We ran SevenNet-0+D3(BJ) (machine-learned potential) on willemite-II silicon nitride (I-43d) and found that its min. optical phonon freq. at Γ (imag. as negative) is 255.8 cm^-1.

We ran GFN1-xTB (tight binding) on SnSi₇ (I-42m) and found that its volume is 22.9 Å³ per atom.

Experiment gives CoSb (P63/mmc) a formation enthalpy of -41.8 kJ/mol (hexagonal, 298 K). We ran the RPA on formation and cohesion (on PBE's orbitals) on NiAs-type cobalt monoantimonide and found that its ACFDT-RPA formation energy is -0.17 eV/atom and its atomisation energy per atom within the random phase approximation (RPA) is 3.60 eV/atom.

When TiVB (P-62m) is calculated with r²SCAN, the crystal density is 5.23 g/cm^3, the cohesive energy per atom is 5.72 eV/atom and the DOS at the Fermi level is 0.51 per eV per atom.

When MoVC₂ (R3m) is calculated with r2SCAN+SOC, the ΔEf is 0.16 eV/atom.

When InAl₃Sb₂As₂ (P-4m2) is calculated with PET-OMAD-S (machine-learned potential) (remark: without LO-TO splitting), the ω_max(Γ) is 341 cm^-1.

We ran r²SCAN on ThNi₂Sb₂ (P4/nmm) and found that its crystal density is 9.97 g/cm^3, its energy relative to competing phases is 106 meV per atom, its cohesive energy per atom is 4.67 eV/atom and its DOS at the Fermi level is 0.41 per eV per atom.

We ran r²SCAN on W₂PN₃ (Cm) and found that its bulk elastic modulus is 298 GPa.

In experiments on unstrained CdS (P63mc), the hole mass is 0.8 m_e (300 K). When cubic cadmium sulfide (F-43m) (biaxial ε∥ = -3.6%, (001) plane) is calculated with PBE, the hole eff. mass (directional harmonic avg.) is 0.281 m₀, the strain energy Es is 10.96 meV per atom and the average in-plane stress (tensile positive) is -1.863 GPa.

When LaYRh₆H₂ (Fm-3m) is calculated with PBEsol with the coupling to phonons, the electronic specific heat coefficient γ is 21.68 mJ/(mol K²).

When LiYS2 (P3m1) is calculated with r²SCAN, the computed smallest direct band-gap energy Eg,dir is 3.62 eV.

When V₂SiB₂ (P6₃/mmc) is calculated with r²SCAN, the bulk elastic modulus is 230 GPa.

When Mn₂CoGe₂ (P2₁/m) is calculated with r²SCAN, the crystal density is 7.25 g/cm^3, the energy relative to competing phases is 67 meV per atom, the cohesive energy per atom is 3.93 eV/atom and the DOS at the Fermi level is 0.40 per eV per atom.

We ran HSE06 on Cs₂CuInCl₆ (Cmcm) and found that its computed energy band gap is 0.52 eV.

We ran PET-OMAD-S (machine-learned potential) on GeC₇ (P-43m) and found that its ΔEf is 0.67 eV/atom.

We ran r²SCAN on TcRhSi₂ (P2₁) and found that its energy relative to competing phases is 29 meV per atom and its DOS at the Fermi level is 0.17 per eV per atom.

When a sheet of Bi2Te3 (R-3m) (1 layer) is calculated with LDA, the cleaving energy is 0.32 J/m^2.

We ran PBE on Fe₆GeSi (P4/mmm) and found that its ΔEf is -0.17 eV/atom.

Experimentally, Re (P63/mmc) at ambient pressure has a resistivity of 17.5 μΩ cm (single crystal, in the basal plane, 275 K) and an electron–phonon coupling constant of 0.46 (by McMillan's formula, McMillan formula from Tc and Debye temperature). Experimentally, Re (hcp, P63/mmc) at ambient pressure has a resistivity of 17.63 μΩ cm (single crystal, along c, 300 K). We ran r²SCAN on hcp rhenium (5 GPa) and found that its basal-plane resistivity due to electron-phonon scattering at 300 K is 15.74 μΩ cm, its c-axis electron-phonon resistivity at 300 K is 11.27 μΩ cm, its electron-phonon coupling strength λ is 0.791 and its 300 K electron mean free path is 5.184 nm.

We ran r2SCAN+rVV10 on Ba₄OBr₃Cl₃ (P6₃mc) (remark: without LO-TO splitting) and found that its ω_max(Γ) is 329 cm^-1.

When half-Heusler LiMgBi is calculated with r²SCAN, the ΔEf is -0.54 eV/atom.

We ran RPBE on delta-AuSn (P6₃/mmc) and found that its density of states N(E) averaged over approximately EF ± 0.2 eV is 0.341 states/eV per atom and its Fermi-surface average of vF is 11.35 10⁵ m/s.

Experimentally, SrSe (Fm-3m) has an optical gap of 3.73 eV (NaCl type, 300 K, absorption edge). When rock-salt strontium selenide is calculated with PBE, the computed energy band gap is 2.15 eV.

We ran AMSET in r2SCAN with spin-orbit coupling on Cs₃Au₃Sb₂ (R-3m) (temperature: 600, carriers: holes, doping: 19) and found that its AMSET thermopower at 600 K for 10¹⁹ cm⁻³ hole doping is 491 μV/K.

We ran r²SCAN on Pt₂TiGa (P6₃/mmc) and found that its volume is 16.0 Å³ per atom.

When MnNi₂Be₂ (P4/mmm) is calculated with r²SCAN, the maximum atomic magnetic moment μ_max is 3.44 μB, the magnetisation μ0M is 0.00 T, the magnitude of the spin polarization at the Fermi level is 0.0 % and the energy gain of the FM state over the most stable alternative spin configuration is -86 meV per magnetic atom.

When Cu₂SnTe₃ (Imm2) is calculated with r2SCAN with spin-orbit coupling, the Eg (r2SCAN+SOC) is 0.00 eV and the non-trivial energy gap calculated with r2SCAN is 0.00 eV.

When the (0001) aluminum sulfide surface (R-3c) (slab thickness = 10.9 Å) is calculated with WC, the surface ionisation energy is 7.25 eV.

Experiment gives AlN (F-43m) a highest zone-centre phonon of 646 cm⁻¹ (film, infrared spectroscopic ellipsometry). We ran PET-OMat-S (machine-learned potential) on wurtzite AlN (P63mc) (remark: without LO-TO splitting) and found that its ω_max(Γ) is 704 cm^-1.

We ran an optimally tuned hybrid (PBE-based) on monoclinic double perovskite strontium yttrium niobate and found that its tuned short-range exact-exchange mixing parameter is 24.7 % and its spread Ω of the Wannier function used in the optimal tuning is 1.28 Å².

In the lab, Nb (Im-3m) shows a resistivity of 14.6 μΩ cm (bcc). We ran PBEsol on niobium and found that its intrinsic resistivity at 300 K is 16.4 μΩ cm.

We ran PBEsol on HgZn₃Se₂Te₂ (Pmm2) (biaxial ε∥ = +0.5%, (001) plane) and found that its strain energy Es is 0.153 meV per atom and its average in-plane stress (tensile positive) is 0.301 GPa.